* Al5N2As3 (Imm2): BEEF-vdW volume 17 Å³/atom
* monoclinic Au2PtPd2Mn2 (C2/m, #12): DFT-r2SCAN volume 16 Å³/atom
* orthorhombic NdBaNaGe3O9 (P212121, #19): DFT-r2SCAN volume 15 Å³/atom; vs expt.: volume = 14.76 Å³/atom (diffraction)
* half-Heusler NiHoSb: DFT-r2SCAN volume 21 Å³/atom; vs expt.: volume = 20.74 Å³/atom (diffraction)
* orthorhombic Fe11CrLa (Imm2, #44): DFT-r2SCAN volume 14 Å³/atom
* tetragonal SnCo5Mn2B2 (P4/mbm, #127): DFT-r2SCAN volume 11 Å³/atom
* Y4Co3Pt (P4/mmm): DFT-r2SCAN (remark: doubtful) volume 20 Å³/atom
* rhombohedral Tm3HoLi4S8 (R-3m, #166): DFT-r2SCAN volume 20 Å³/atom
* orthorhombic InY3S6 (Cmc21, #36): DFT-PBEsol volume 23 Å³/atom
* tetragonal Mn4SnSe2Te3 (I-4m2, #119): DFT-r2SCAN volume 32 Å³/atom
* CsCl-type IrSc: MACE-MPA-0 (a learned potential that was trained on PBE), at its own relaxed structure and not DFT's volume 17 Å³/atom; vs expt.: volume = 16.48 Å³/atom (diffraction)
* rhombohedral Al3CuNbTa (R3m, #160), ε_[1-100] = +2%, uniaxial: HISS volume 15 Å³/atom
* Ca2MgZn4Al3 (P-4m2): DFT-r2SCAN volume 20 Å³/atom
* 1T-SnSe2 (P-3m1), +0.75% uniaxial strain along [1-100]: rVV10 volume 27 Å³/atom; vs expt.: unstrained SnSe2 (P-3m1): volume = 25.74 Å³/atom (diffraction)
* orthorhombic HfSiC2 (Pmm2, #25): rev-vdW-DF2 volume 12 Å³/atom
* tetragonal BiTi2Zr2Sb (I4mm, #107): vdW-DF3-opt1 volume 21 Å³/atom